Computed values

With DFT-r2SCAN, we obtain for the (100) face of MoSi (space group P2<sub>1</sub>3, #198) a surface energy per unit area of 2.3 J m-2.

With DFT-r2SCAN, we obtain for Mg2Hg3Se3Te2 (space group R3m) (+1.5% biaxial strain in the (0001) plane) (remark: without LO-TO splitting) a highest-frequency Γ mode without LO–TO splitting of 301 cm^-1.

With LDA+U, we obtain for V<sub>4</sub>I<sub>3</sub>Br<sub>5</sub> (space group Cm, #8) (remark: not the ground state; doubtful) a directional harmonic mean hole mass ⟨1/m<sub>h</sub>*⟩⁻¹ of 3.687 mₑ.

Calculations on Ti<sub>2</sub>Nb<sub>3</sub>Si<sub>4</sub> (space group P2<sub>1</sub>/c, #14) with DFT-r2SCAN yield an unscreened intraband plasma energy of 2.97 eV, a minimum unscreened plasma energy over polarizations of 2.85 eV, a position of the lowest plasmon resonance of 19.41 eV, a solar absorptance of an opaque sample of 44 %, a T<sub>lum</sub> (film thickness 10 nm) of 25 % and a width of the hyperbolic frequency range of 0.00 eV.

Calculations on ScRhPtIn (space group I-4m2, #119) with DFT-HSE06 (remark: doubtful: it includes the strain energy of another functional's geometry) yield a heat of formation of -1.1 eV/atom.

With HSE06 + spin-orbit coupling, we obtain for the Ge–SiGe (Ge content 43.75%) heterointerface (substrate: Ge(001)) a CBO (second layer − the first layer) of -0.395 eV, a VBO (first layer − the second layer) of 0.319 eV, a calculated energy gap of the first layer of 0.716 eV and a calculated energy gap of the second layer of 0.640 eV.

With DFT-HSE06, we obtain for the (11-20) face of In<sub>3</sub>AlO<sub>6</sub> (space group R-3, #148) (half a layer of O termination above In and 2 O, from the bulk band edges) a surface ionization potential (IP) of 7.5 eV.

With DFT-r2SCAN, we obtain for LaMn4Sb12 (space group Im-3) a La 5d partial density of states at the Fermi level per eV per La atom of 0.57, a La 4f partial density of states at the Fermi level per eV per La atom of 0.14, a Mn 3d partial density of states at the Fermi level per eV per Mn atom of 0.51, a Sb 5s partial density of states at the Fermi level per eV per Sb atom of 0.036 and a Sb 5p partial density of states at the Fermi level per eV per Sb atom of 0.28.

With DFT-r2SCAN, we obtain for Ga7AlO12 (space group P-1) a highest lattice vibrational frequency of 813 cm^-1, a maximum longitudinal phonon frequency at the Gamma point of 805 cm^-1, a ⟨ω<sub>ph</sub>⟩ of 406 cm^-1, a Debye temperature θ<sub>D</sub> from the average phonon frequency of 779 K, a largest gap in the phonon spectrum of 0 cm^-1 and a zero-point energy of 75.6 meV/atom.

With DFT-r2SCAN, we obtain for CsAsOF4 (space group P21/c) a compression modulus of 19 GPa.

With DFT-r2SCAN, we obtain for BaZnSn3 (space group I4mm) a worst-axis resistivity scaling figure of merit ρ<sub>0</sub> × λ of 85.8 ×10⁻¹⁶ Ω m².

Calculations on K<sub>2</sub>TlPaF<sub>8</sub> (space group I-4m2, #119) with r2SCAN + spin-orbit coupling yield a spin splitting ΔE<sub>VB</sub> of 8 meV and a spin splitting Δ<sub>CB</sub> of 34 meV.

Calculations on SrZn<sub>2</sub>Al<sub>2</sub> (space group P4/mmm, #123) with DFT-PBEsol yield a density of electronic states g(E) within roughly 0.2 eV on either side of the Fermi level of 0.316 states/eV per atom, a Hill shear modulus of 46.27 GPa, an E<sub>VRH</sub> of 111.4 GPa, a single-crystal elastic constant C11 of 123.9 GPa, a single-crystal elastic constant C12 of 13.61 GPa and a single-crystal elastic constant C13 of 45.37 GPa.

With DFT-r2SCAN, we obtain for SrInS<sub>2</sub>Cl (space group C2/m, #12) a heat of formation of -1.6 eV/atom.

Calculations on the AgGaS<sub>2</sub>(101)/GaSb(110) interface with r2SCAN+rVV10 with HSE06 band edges yield a VBO (film − the substrate) of -1.38 eV and a CBO (film − the substrate) of 0.279 eV.

Calculations on a-Si–Ge–Al–B–O (16 at.% Si, 10.1 at.% Ge, 4.5 at.% Al, 4.2 at.% B and 65.2 at.% O) with r2SCAN+rVV10 (remark: a learned potential made the glass) yield a specific heat capacity in the harmonic approximation at 500 K of 0.834 kJ/(kg K) and a specific heat capacity in the harmonic approximation at 600 K of 0.884 kJ/(kg K).

Calculations on MgCuAu3 (space group C2/c) with DFT-r2SCAN yield a Cu 3d partial density of states at the Fermi level per eV per Cu atom of 0.094 and an Au 5d partial density of states at the Fermi level per eV per Au atom of 0.065.

With r2SCAN+rVV10 shifted to the HSE06 gap, we obtain for Ca<sub>2</sub>MgBr<sub>6</sub> (space group C2/m, #12) a refractive index at 589 nm in a direction 34° from the a axis of 1.81, a refractive index at 589 nm for light polarized along b of 1.84 and a refractive index n for 589 nm light polarised at 46° to the c axis of 1.85.

Calculations on KBrO<sub>4</sub> (space group Pnma, #62) with DFT-r2SCAN yield a volume per atom of 16 Å3/atom. Measurements on it find a volume of 16.50 Å³/atom (diffraction).

Calculations on Sr<sub>2</sub>LaSe<sub>3</sub> (space group C2/m, #12) with r2SCAN+rVV10 yield an electric field gradient V<sub>zz</sub> at La of -0.11 ×10²¹ V/m², a La-site field-gradient asymmetry parameter of 0.96, a La quadrupolar coupling magnitude of 0.527 MHz and a highest La NQR frequency of 0.102 MHz.

Calculations on NiSi<sub>2</sub> (space group Fm-3m, #225) with PBEsol+DMFT yield a max. long-lived d moment (PM state) of 0.025 μ_B, a maximum short-time (τ = 0) d-shell moment of 0.972 μ_B and a ratio of the quasiparticle effective mass to the band mass of 1.060.

With r2SCAN+rVV10, we obtain for K2NaAlP2 (space group Ibam) a mean K Bader volume of 23.1 Å3, a mean Na Bader volume of 9.5 Å3, a mean Al Bader volume of 6.8 Å3 and a mean P Bader volume of 43.0 Å3.

Calculations on a configurationally random alloy of Cu<sub>3</sub>As<sub>0.25</sub>Fe<sub>0.75</sub>S<sub>4</sub> (space group I-42m, #121) with DFT-r2SCAN yield a mean nearest-neighbor As–S bond distance of 2.26 Å and a mean nearest-neighbor Fe–S bond distance of 2.24 Å.

Calculations on a chlorine-for-oxygen substitution in Ba<sub>5</sub>Pt<sub>2</sub>O<sub>9</sub> (space group P321, #150) (6g site at (0.18, 0.49, 0.03)) with DFT-HSE06 yield a (+/0) charge transition level above the VBM of 1.56 eV, a (+/0) charge transition level below the CBM of 2.11 eV, a (0/−) charge transition level above the VBM of 1.80 eV and a (0/−) charge transition level below the CBM of 1.88 eV.